Computed values

YMn4Si2 in Cmmm, (110) surface, 14.7 Å film | DFT-HSE06 | vacuum work function: 5.0 eV
La4Bi2N2Se in C2/m, no. 12 | r2SCAN+rVV10 | Vzz at the Bi nucleus: 94.0 ×10²¹ V/m² | Bi-site field-gradient asymmetry parameter: 0.28 | abs(CQ) for Bi: 959 MHz | Bi NQR frequency ν_NQR (highest line): 159 MHz | Vzz at the N nucleus: -1.27 ×10²¹ V/m² | N-site field-gradient asymmetry parameter: 0.06
γ-glycine (C2H5NO2), P = 1 GPa | HSE06+D3 | computed Eg^dir: 6.967 eV; vs experiment: C2H5NO2 (P31) at ambient pressure: optical gap = 4.86 eV (UV-vis transmission)
RbMoCl6 in C2/c, no. 15 | r2SCAN+U+rVV10 | μ_Mo: 0.79 Bohr magnetons
CaMn2O4 in Pbcm | DFT (LDA) (remark: in its own antiferromagnetic order) | magnetic moment: 0.0 μB/atom
Sr2PaCl8 in C2/m, no. 12 | r2SCAN+rVV10 | magnetic moment: 0.1 μB/atom
CaPdTeO6 in P-31c, no. 163, conduction electrons | HSE06+SOC | thermoelectric power at 300 K and a carrier density of 1e+18 cm⁻³: -788 μV/K | thermoelectric power at 300 K and a carrier density of 1e+19 cm⁻³: -589 μV/K | thermoelectric power at 300 K and a carrier density of 1e+20 cm⁻³: -390 μV/K | thermoelectric power at 300 K and a carrier density of 1e+21 cm⁻³: -189 μV/K
HfPtIn in P-62c, no. 190 | DFT-r2SCAN | average net Bader charge per Hf atom: 1.75 e | average net Bader charge per Pt atom: -1.92 e | average net Bader charge per In atom: 0.17 e
GdVO4 in P4/nbm, no. 125 | DFT-PBEsol | frequency of the lowest Γ-point optical mode (negative values denote imaginary frequencies): 102.3 1/cm
Ba3Sc2MoO9 in P-3m1 | DFT-r2SCAN | ion-clamped dielectric constant: 4.82 | phonon contribution to the static permittivity: 33.4 | real part of the refractive index: 2.19 | Δn: 0.015 | sub-bandgap reflectance: 0.140 | electronic polarisability: 28.0 Å³ per formula unit
ordered WAl0.5Ga0.5S4 in Cm, no. 8, shear strain of +2.25% between the [010] and [100] directions | DFT-PBEsol | frequency of the lowest Γ-point optical mode (negative values denote imaginary frequencies): 87.49 1/cm
Cu2CdGeSe2S2 in Fmm2, no. 42, at 300 kelvin | DFT-r2SCAN | intragrain lattice thermal conductivity along a for a grain size of 100 nm: 2.0 W/m-K | b-axis κph within one 100 nm crystallite: 2.0 W/m-K | lattice contribution to the thermal conductivity along c within one grain of size 100 nm: 1.4 W/m-K
Np3Se5 in Pnma, no. 62 | DFT-r2SCAN | computed VBM–CBM gap: 0.4 eV
C7H8CuIN2O2 in P-1, no. 2 | r2SCAN+rVV10 | elastic modulus c24: -16.3 GPa | elastic modulus c25: 5.1 GPa | elastic modulus c26: -8.3 GPa | elastic modulus c34: -6.9 GPa | elastic modulus c35: -3.8 GPa | elastic modulus c36: -0.5 GPa
Cu2MgSiTeSe3 in Cm, no. 8 | strained cells' stresses (r2SCAN) | longitudinal modulus CL as entered in AMSET: 95 GPa
YMn2GeSi in I4mm, no. 107 | HSE12s (remark: doubtful; without LO-TO splitting) | highest-frequency Γ mode without LO–TO splitting: 373 1/cm